Simulation summary

Compound; Symmetry; System; Method; Remark; Result; experiment
K₂BaThS₄; P2/m; point defect Sb_S (next to 2 Ba, 3 K and 1 Th), 1/16 substitution; PET-OMat-S (machine-learned potential); -; substitution energy 3.59 eV; -
LiPdH₂; P4/mmm; -; GGA-PBEsol; -; volume 7.7 Å³/atom; -
LiSr₃As₂H; Pnma; evaluated at temperature T = 300 K; r²SCAN; -; "lattice thermal conductivity within one 100 nm grain (a) 1.8 W/(m K); lattice thermal conductivity within one 100 nm grain (b) 2.4 W/(m K); lattice thermal conductivity within one 100 nm grain (c) 1.2 W/(m K)"; -
TiAl on an O-terminated diamond(100) substrate; -; -; r²SCAN; -; interface energy -4.81 J/m²; -
CeHCl₂; P6₃/mmc; -; r2SCAN+rVV10; -; "energy above hull 0.0 meV/atom; cohesive energy 4.40 eV/atom; density 4.02 g/cm³"; -
Zr₂B₃; Cmcm; -; r²SCAN; -; "interband ε2 (3 eV) 14; interband ε2 (5 eV) 9.5"; -
BaSr₂As₂; P-3m1; -; r2SCAN+rVV10; -; "shear modulus 16.4 GPa; Young's modulus 42.1 GPa; Poisson ratio 0.29; density 4.28 g/cm³; hydrostatic bulk modulus 29.8 GPa; universal anisotropy index 2.1"; -
Ba2NiCu; R3m; (11-20) surface, 4.3 Å film; r2SCAN+rVV10; -; surface energy 0.62 J/m2; -
NiSc₂TiO₆; R3; -; r2SCAN+U; -; "elastic constant (C11) 327 GPa; elastic constant (C12) 165 GPa; elastic constant (C13) 119 GPa; elastic constant (C33) 260 GPa; elastic constant (C44) 87.0 GPa; elastic constant (C14) 7.0 GPa"; -
C₁₆H₁₄K₂N₆O₅; C2; -; r2SCAN+rVV10 and r2SCAN; signs depend on the cell's orientation; "piezoelectric stress coefficient (e34) 0.00 C/m²; piezoelectric stress coefficient (e36) -0.01 C/m²"; -
MgCd₇SSe₇; P3m1; -; MN15; -; "calculated widest gap near the Fermi level 2.792 eV; calculated gap between filled and empty levels 2.792 eV"; -
MgCd3S3Se; Pmmm; +1.5% biaxial strain in the (100) plane; r²SCAN; -; calculated smallest direct gap 0.521 eV; -
AgH₃C₅O₃S; P-1; -; r²SCAN; -; "electron mass (at 15° from [110]) 4.0 m_e; electron mass (at 7° from [1−10]) 6.5 m_e; electron mass (at 3° from the normal to the ab plane) 38 m_e"; -
V4Re; R-3m; -; r²SCAN; -; "reflectance (450 nm) 54 %; reflectance (550 nm) 55 %; reflectance (633 nm) 57 %; reflectance (650 nm) 57 %"; -
CoSF; P2/m; (001) surface plane, top layer S, then Co and, on the other side, top layer F, then Co; r²SCAN; -; "mean surface energy 0.45 J/m²; mean tensile surface stress averaged over directions 0.9 N/m"; -
Cu₆AuAl₂; P-1; -; r²SCAN; -; "width of hyperbolic range 0.00 eV; mean interband ε2 from 800 to 2500 nm 26"; -
lanthanum ditelluride; Pma2; -; r2SCAN+rVV10; -; "absorption of a small sphere in water (400 to 700 nm) 12 μm²/μm³; absorption of a small sphere in water (700 to 1350 nm) 5.8 μm²/μm³"; -
Cr₆FeCo₅; Immm; -; GGA-PBEsol; -; net moment 1.36 μB/atom; -
Cs2UCd2As4; C2/m; -; r2SCAN+rVV10; -; volume 30.1 Å³/atom; -
AcV₃(BO₃)₄; R3; -; r2SCAN+U; -; "Curie temperature 13 K; mean field temperature 18 K; Curie Weiss temperature 18 K; magnon bandwidth 7.7 meV; spin wave stiffness 15 meV Å²; exchange stiffness 0.17 pJ/m"; -
Ba₂Re₂O₉; P4/nmm; -; GGA-PBEsol; -; volume 16.6 Å³/atom; -
4H-silicon carbide; -; N_C–Sc_Si pair; r²SCAN; at or just beyond a band edge in HSE06; transition level above valence band (+1/0) -0.23 eV; -
Ba₂BiIr₃O₁₂; C2/m; -; r²SCAN; -; states at the Fermi level 0.33 per eV per atom; -
Cd6S3SeTe2; P3m1; -; r²SCAN; -; volume 29.0 Å³/atom; -
Cu₃Cr₈SnS₁₆; R3m; -; r²SCAN; -; "elastic constant (C11) 151 GPa; elastic constant (C12) 69.9 GPa; elastic constant (C13) 62.2 GPa; elastic constant (C33) 150 GPa; elastic constant (C44) 34.9 GPa; elastic constant (C14) -5.5 GPa"; -
CaNiGeSi₂; I4mm; -; r²SCAN; -; energy of formation -0.47 eV/atom; -
Ba2LaFe3O9; P-3m1; -; r2SCAN+U; -; net moment 0.00 μB/atom; -
BaIn₂O₄; P2₁/c; point defect K_Ba, at (0.08, 0.24, 0.44) on a 4e lattice site; r2SCAN with HSE06 band edges; -; "unpaired electrons (charge +1) 0.00; unpaired electrons (charge 0) 1; unpaired electrons (charge -1) 0.00"; -
Hf₄Rh₅Pt; C2/m; -; r²SCAN; -; "absorption of a small sphere in water (400 to 700 nm) 12 μm²/μm³; absorption of a small sphere in water (700 to 1350 nm) 4.5 μm²/μm³"; -
B20 nickel monosilicide; P2₁3; -; r²SCAN; -; "unscreened plasma energy of free electrons 2.93 eV; lowest plasmon 21.37 eV; plasmonic quality −ε1/ε2 at 633 nm 0.21; sunlight absorbed by an opaque piece 41 %; daylight through a 10 nm film 23 %; mean interband ε2 from 800 to 2500 nm 43"; NiSi (Pnma): plasma energy 3.8 eV (Drude fit to optical constants)
YScAl₂N₄; P4/mmm; -; PET-OMat-S (machine-learned potential); -; lowest optical phonon at the zone centre (negative if imaginary) -236.5 cm⁻¹; -
C₁₆H₁₆CuO₄; P-1; -; r2SCAN+rVV10 shifted to the HSE06 gap; -; "onset of direct absorption at 1 per μm 3.76 eV; calculated onset above band gap 0.33 eV; onset of direct absorption at 10 per μm 4.24 eV; direct absorption at 589 nm 0.00 per μm; efficiency of an ideal solar cell 0.5 μm thick by direct absorption 0.3 %"; -